Computed values

DFT (r2SCAN) gives MgHfNi2Bi2 [I-42d] (at 600 K) a cubic forces at classical thermal displacements percent of harmonic of 21, a four phonon percent of heat carrying phonons scattering of 10 and a tunnelling percent of conductivity of 5. r2SCAN+rVV10 predicts that C10H12Br6N4O [Fdd2] has an electron effective mass of 6.10 m_e. DFT (r2SCAN) gives Ca3Pd12Bi [P4/mmm] a width of hyperbolic range of 0.00 eV and a mean interband ε2 from 800 to 2500 nm of 34. r2SCAN+rVV10 gives Cs3La2TbS6 [C2/m] an electron density of states mass of 1.3 m_e, an effective density of conduction states at 300 K of 3.5e+19 per cm³, a distance to the next conduction band of 0.43 eV, a hole mass of 1.5 m_e, a hole density of states mass of 3.0 m_e and an effective density of valence states at 300 K of 1.3e+20 per cm³. DFT (r2SCAN) predicts that Zr2Pd2Au [Cmcm] has a ratio of the second-greatest to the greatest of the three principal plasma energies of 0.99, a share of sunlight that a flat surface absorbs of 49 %, a transmittance of daylight through a film 10 nm thick of 33 %, a plasmonic quality −ε1/ε2 at 633 nm of 0.00, a reflectance at 633 nm of 45 % and a contrast of the reflectance between polarisations at 633 nm of 7 points. DFT (r2SCAN) predicts that AuZnAl [F-43m] has a plasma frequency of 8.81 eV, a rms Fermi velocity of 12.8 ×10⁵ m/s and a resistivity times mean free path of 8.31 ×10⁻¹⁶ Ω m². DFT (r2SCAN) predicts that Pt6AgSn [P4/mmm] has a field gradient Vzz (Ag) of 0.95 ×10²¹ V/m², a field gradient's asymmetry (Ag) of 0.00, a field gradient Vzz (Sn) of -2.20 ×10²¹ V/m² and a field gradient's asymmetry (Sn) of 0.00. DFT (r2SCAN) gives Pd8Sn2B [Immm] a states at the Fermi level per eV per atom of its element (Pd 4d) of 0.24, a states at the Fermi level per eV per atom of its element (Sn 5s) of 0.088, a states at the Fermi level per eV per atom of its element (Sn 5p) of 0.40 and a states at the Fermi level per eV per atom of its element (B 2p) of 0.36. DFT-PBE predicts that hexagonal LaBr3 [P63/m] has a theoretical band gap of 2.96 eV. In the lab, LaBr3 (P63/m) shows a band gap of 5.9 eV. r2SCAN+rVV10 gives Mn2Zn3Sb4 [P3m1] a magnetic moment of 0.90 μB/atom. r2SCAN+rVV10 predicts that the SnS/GaTe vdW heterojunction has a binding energy of 15.94 meV/Å², a spacing of 3.536 Å and an interface dipole of 0.071 eV. hybrid DFT (HSE06) gives Ca2MgTe2S [Immm] (remark: doubtful: the cell and its end members may not have kept one structure) an energy of mixing from Ca2MgS3 and Ca2MgTe3 in the Immm structure of 41.55 meV/atom.